First-principles data

DFT-r2SCAN gives NaSbBr3F (P-1) a crystal density of 3.98 g/cm3, a signed distance to the hull of all other phases (positive above) of 29 meV/atom and a cohesive energy per atom of 2.85 eV atom⁻¹. r2SCAN+rVV10 with independent particles and r2SCAN+rVV10's gap, at 1550 nm predicts that the cesium cadmium germanide Cs2CdGe4 (Imm2) (gap: own, wavelength: 1550, thickness: 500) has a real part of the refractive index at 1550 nm (provided the direct gap exceeds the photon energy) of 2.90 and a Δn at 1550 nm (for hν < direct E_g) of 0.766. DFT-PBEsol predicts that CsAgCl2 (P4/mbm) has a computed energy band gap of 2.30 eV. In the lab, CsAgCl2 (Cmcm) shows an optical gap of 4.17 eV (powder, UV-vis spectrum). r2SCAN+rVV10, from the Fermi surface predicts that the palladium zinc iodide Pd4Zn3I (I4/mmm) has a mean plasma frequency of 3.34 eV. r2SCAN+rVV10 gives BrClIn2Te2 (Pm) (remark: without LO-TO splitting) a highest optical phonon frequency at Γ of 335 cm⁻¹. DFT-r2SCAN predicts that L11 PdAg (R-3m) has an enthalpy of formation of -0.08 eV atom⁻¹. DFT-HSE06 gives GeNb3S6 (P63/mcm) a computed energy band gap of 0.00 eV. r2SCAN+U+rVV10 predicts that the rubidium titanium chloride RbTiCl3 (R-3c) has a magnetization M of 0.00 μB per atom. DFT-r2SCAN predicts that the scandium iridium hydride ScIrH3 (Cmcm) has a volume of 8.8 A^3/atom. r2SCAN+rVV10 predicts that Br3I3LaNa3 (P21/c) has a crystal density of 4.21 g/cm3 and a cohesive energy per atom of 3.39 eV atom⁻¹. DFT-PBE predicts that bismuth sesquioxide (Bi2O3) (P-3m1) has an enthalpy of formation of -1.11 eV atom⁻¹. In experiments on Bi2O3 (P21/c), the formation enthalpy is -137.1 kcal/mol (291 K). DFT-r2SCAN predicts that the cobalt palladium hydride Co3PdH (Pm-3m) has a site magnetic moment (max.) of 1.79 Bohr magnetons, a magnetization of 1.32 T, an absolute DOS spin polarization at E_F of 59 % and a ferromagnetic stabilization energy relative to the lowest competing magnetic order of 122 meV per magnetic atom. rev-vdW-DF2 gives a two-dimensional crystal of 3R-niobium(IV) sulfide (R3m) (5-layer slab) a cleavage energy of 0.48 J m-2. DFT-r2SCAN predicts that the barium beryllium nitride BaBe2N2 (I4/mcm) (temperature: 300) has a largest principal value of the r2SCAN BTE lattice thermal conductivity tensor at 300 K of 17.05 W/mK, a smallest principal value of the lattice thermal conductivity tensor at 300 K calculated with the r²SCAN functional of 5.50 W/mK, a r2SCAN anisotropy ratio (max/min) of the lattice thermal conductivity κ_L at 300 K of 3.1, an isotropic average of the lattice thermal conductivity tensor at 300 K without isotopic disorder (phonon Boltzmann equation, r2SCAN meta-GGA) of 13.26 W/mK, an average relative linewidth ⟨Γ/ω⟩ at 300 K from the r2SCAN phonon Boltzmann equation of 1.6 % and a Wigner coherence term as a fraction of the total lattice thermal conductivity at 300 K (r2SCAN, Boltzmann transport) of 2 %. DFT-HSE06 gives AgNO3·H2O (C2) a computed energy band gap of 3.63 eV. DFT-r2SCAN gives La2Pt2O5 (P42/m) a crystal density of 9.73 g/cm3, a signed distance to the hull of all other phases (positive above) of -41 meV/atom and a cohesive energy per atom of 6.09 eV atom⁻¹. DFT-r2SCAN gives AuCu3-type Bi3La a resistivity ρ at 300 K of 34.8 uOhm cm. DFT-r2SCAN predicts that the Ce-Mg-Hg compound CeMg2Hg (P4/nmm) has a crystal density of 6.42 g/cm3, a cohesive energy per atom of 2.27 eV atom⁻¹ and a Fermi-level density of states of 0.50 per eV per atom. DFT-PBEsol predicts that the iron tantalum sulfide FeTa4S8 (P63/mmc) has a crystal density of 8.10 g/cm3 and a Fermi-level density of states of 0.22 per eV per atom. DFT-r2SCAN gives the Au-Zn-Al compound Au4Zn3Al5 (P-42m) a solar absorptance of a flat surface of 20 %, a plasmonic figure of merit −ε′/ε″ at 633 nm of 3.10, an optical reflectivity at a wavelength of 633 nm of 87 % and a daylight transmittance at a film thickness of 10 nm of 51 %. DFT-PBEsol gives TlAgPb2F6 (P3m1) a volume of 17.4 A^3/atom. DFT-PBE gives the Ce-Rh-In compound Ce2RhIn8 (P4/mmm) an incompressibility of 61 GPa. Experiment gives it a bulk modulus of 71.4 GPa (tetragonal Ho2CoGa8 type, powder, 295 K, high-pressure x-ray diffraction). r2SCAN+rVV10 gives TlBiO2 (P-4) a magnetization M of 0.00 μB per atom. PBE0 predicts that magnesium fluorozirconate (MgZrF6) (Fm-3m) has an enthalpy of formation of -3.89 eV atom⁻¹.